{"compound": "Cr-Nb compound Cr3Nb7", "space_group": "C2/m", "method": "SevenNet-l3i5 (machine-learned potential)", "remark": "doubtful: it relaxed to a cell whose proportions differ from the given one's by over 8%", "volume [Å³/atom]": 16.8}
{"compound": "CrFeCoSi (chromium iron cobalt silicide)", "space_group": "F-43m", "method": "DFT-PBEsol", "volume [Å³/atom]": 10.8}
{"compound": "Zr3Se (zirconium selenide)", "space_group": "I-4", "method": "DFT-r2SCAN", "volume [Å³/atom]": 20.8}
{"compound": "Sn5GeSi4C2", "space_group": "Cm", "system": "-1% biaxial strain parallel to (001)", "method": "DFT-PBEsol", "volume [Å³/atom]": 21.2}
{"compound": "meyerhofferite (CaB3O3(OH)5·H2O)", "method": "r2SCAN+rVV10", "volume [Å³/atom]": 8.4, "lab value": "volume 8.74 Å³/atom (diffraction)"}
{"compound": "Ra2FeTaO6 (radium iron tantalum oxide)", "space_group": "Fm-3m", "method": "r2SCAN+U", "volume [Å³/atom]": 13.9}
{"compound": "CrPd4Pt3", "space_group": "Immm", "method": "DFT-r2SCAN", "volume [Å³/atom]": 14.9}
{"compound": "MnAlF5 (manganese aluminum fluoride)", "space_group": "Immm", "method": "DFT-HSE06", "volume [Å³/atom]": 12.3, "lab value": "MnAlF5 (Cmcm): volume 12.03 Å³/atom (diffraction)"}
{"compound": "MgBe2Cl6 (magnesium beryllium chloride)", "space_group": "Pna21", "method": "DFT-HSE06", "volume [Å³/atom]": 21.3}
{"compound": "Y6NiI10", "space_group": "P-1", "method": "r2SCAN+rVV10", "volume [Å³/atom]": 36.2, "lab value": "volume 36.06 Å³/atom (293 K, diffraction)"}
{"compound": "Sr2SnSiGe", "space_group": "Pm", "method": "DFT-r2SCAN", "volume [Å³/atom]": 27.7}
{"compound": "Y-Rh-In compound Y2Rh2In", "space_group": "Immm", "method": "DFT-PBEsol", "volume [Å³/atom]": 20.7}